| formula | symmetry | case | expt. | functional | remark | result |
|---|---|---|---|---|---|---|
| CuLuSrSe3 | Cmcm, no. 63 | - | - | r²SCAN | - | calculated E_gap 1.37 eV |
| AgBiS2 | P-31m | - | - | HSE | - | calculated E_g^dir 0.95 eV |
| KPt7C15N15 | C2, no. 5 | - | - | r²SCAN | - | V/N 18.3 A^3/atom |
| NaLi2AlF6 | Pna21 | - | - | r²SCAN | - | E_f -3.43 eV per atom |
| InMg2Te2I3 | P3m1, no. 156 | - | - | r2SCAN+rVV10 | - | VB1–VB2 splitting at the VBM 0.00 eV; smallest vertical gap to the next band up among states near the conduction band edge 0.66 eV; smallest separation ΔE_min to the next band for near-edge hole states 0.00 eV; electron effective mass averaged in the layer plane 0.36 mₑ |
| zinc-blende CdS | F-43m | at 8 GPa | CdS (F-43m) at ambient pressure: volume = 24.81 Å³/atom (diffraction) | PET-MAD-S 1.6+D3(BJ) (machine-learned potential) | - | V/N 22.5 A^3/atom |
| SnCdTeO6 | R3, no. 146 | - | - | HSE | - | calculated E_g^dir 3.43 eV; density 6.00 g/cm^3; energy above the convex hull of competing phases 93 meV/atom |
| Tm4O5Te | P-3m1, no. 164 | - | - | r²SCAN | - | density 9.64 g/cm^3; energy above the convex hull of competing phases 112 meV/atom |
| L12 trititanium aluminide | Pm-3m, no. 221 | - | Ti3Al (P63/mmc): bulk modulus = 113 GPa | PET-OMAD-S (machine-learned potential) | - | incompressibility 104 GPa |
| BiPbTlF6 | Imm2, no. 44 | - | - | r²SCAN | - | density 7.72 g/cm^3; energy above the convex hull of competing phases 37 meV/atom; E_coh 3.80 eV per atom |
| tungsten dioxydifluoride | Fmm2, no. 42 | - | - | r²SCAN | - | density 6.45 g/cm^3; E_coh 5.70 eV per atom |
| InKS2 | R-3m, no. 166 | - | - | r2SCAN+rVV10 | the crystal is unstable | reaction energy for loss of solid sulfur 1.64 eV per S atom |
| YTlTe2 | I4/mcm, no. 140 | - | - | r²SCAN | - | magnetic moment 0.00 μ_B/atom |
| zinc blende ZnS | F-43m, no. 216 | - | volume = 19.78 Å³/atom (diffraction) | PET-OMat-S (machine-learned potential) | - | V/N 20.2 A^3/atom |
| thallium(I) selenite | Cm, no. 8 | - | - | r2SCAN+rVV10 | - | V/N 19.6 A^3/atom |
| La3YN | Pm-3m | - | - | MACE-MPA-0 (machine-learned potential) | without LO-TO splitting | highest optical phonon frequency at Γ 142 1/cm |
| sodium hydroselenide | Ama2, no. 40 | - | - | HSE | - | calculated E_gap 3.71 eV |
| 3R-tungsten disulphide | - | sheet, 2 layers | - | DFT-LDA | - | cleavage energy 0.19 J/m2 |
| hcp Mg | P63/mmc | at 4 GPa | - | r²SCAN | - | D(E) averaged from about 0.2 eV below to about 0.2 eV above E_F 0.346 states/eV per atom; average Fermi velocity 9.883 10⁵ m/s; Drude ħω_p (rms average over x, y and z) 7.298 eV; in-plane Drude plasma frequency 7.146 eV; intraband plasma energy for polarisation parallel to the c axis 7.593 eV; ρ × λ (directional average) 10.41 10⁻¹⁶ Ω m² |
| α-titanium nitride bromide | - | start: r²SCAN | - | G0W0@r2SCAN | - | smallest vertical quasi-particle gap at the G₀W₀ level with an r²SCAN reference 1.43 eV; lowest direct bandgap relative to the fundamental bandgap (one-shot GW from r2SCAN) 0.00 eV |
| WVLiO6 | R3, no. 146 | - | - | at 0 K, r2SCAN+rVV10 | - | maximum clamped Pockels coefficient r^S 30.74 pm/V; clamped (n³r)_max 392.5 pm/V; max. n³r^S/ε (ε parallel to the field) 18.59 pm/V |
| FeMnO4 | I41md, no. 109 | - | - | r2SCAN+U | - | density 5.04 g/cm^3; energy above the convex hull of competing phases 88 meV/atom |
| Ni2TiLi | Fm-3m, no. 225 | - | - | r²SCAN | - | V/N 12.0 A^3/atom |
| vacancy-ordered double perovskite cesium hexaiodotellurate | - | - | - | r²SCAN | - | r2SCAN high-frequency relative permittivity 5.22 |
| AlBe8Mo3 | R3m, no. 160 | - | - | PBEsol+DMFT at 600 K with a fixed double counting | - | magnetic-ion share of the DMFT DOS at the gap edge where that share is smaller (0 if gapless or if a wide band sets the gap) 0.0 % |
| Si2GeSn | Pmm2, no. 25 | - | - | GFN1-xTB (tight binding) | without LO-TO splitting | highest optical phonon frequency at Γ 457 1/cm |
| L21 InPd2Y | - | - | - | GGA-PBEsol | - | E_f -0.83 eV per atom |
| cubic BiAuCa(100) surface | - | another cut | - | GGA-PBE | - | surface energy σ 0.69 J/m2 |
| SnInPd(11-20) surface | P3m1, no. 156 | 8.6 Å film | - | revPBE | doubtful | D(E) averaged from about 0.2 eV below to about 0.2 eV above E_F 0.471 states/eV per atom |
| antifluorite dilithium selenide(110) surface | - | 8.5 Å film | - | HSE06@PBE | - | surface EA 1.85 eV |
| GaAsBr | P-3m1, no. 164 | - | - | r2SCAN+rVV10 | - | largest principal effective mass of holes 4.31 mₑ; VB1–VB2 splitting at the VBM 0.00 eV; smallest vertical gap to the next band up among states near the conduction band edge 0.53 eV; smallest separation ΔE_min to the next band for near-edge hole states 0.00 eV; magnitude of the exchange splitting of the conduction band edge 0.00 eV; splitting between the spin-up and spin-down valence band maxima 0.00 eV |
| LaB2N3 | P63/mcm, no. 193 | - | - | r²SCAN | - | density 4.85 g/cm^3; energy above the convex hull of competing phases 39 meV/atom; E_coh 6.58 eV per atom |